DFT results

1. fluorite-type lanthanum dihydride: HSE06 theoretical band gap 0.00 eV; vs experiment: band gap 0 eV (a metal, no gap)
2. Y2O3 in Pbca: r2SCAN formation energy -3.81 eV/atom; vs experiment: Y2O3 (Ia-3): formation enthalpy -1907 kJ/mol (298 K)
3. CaCu2In5 in Immm: r2SCAN colour CIELAB (L*) 89, colour CIELAB (a*) 0.00, colour CIELAB (b*) 3, colour CIELAB (C*) 3
4. Ag2HgSiTeSe3 in Cm: HSE06+SOC undoped Seebeck coefficient (best conducting, 600 K) -238 μV/K, undoped Seebeck coefficient (best conducting, 900 K) -157 μV/K, undoped Seebeck coefficient (second, 600 K) -542 μV/K, undoped Seebeck coefficient (second, 900 K) -382 μV/K, undoped Seebeck coefficient (third, 600 K) -618 μV/K, undoped Seebeck coefficient (third, 900 K) -411 μV/K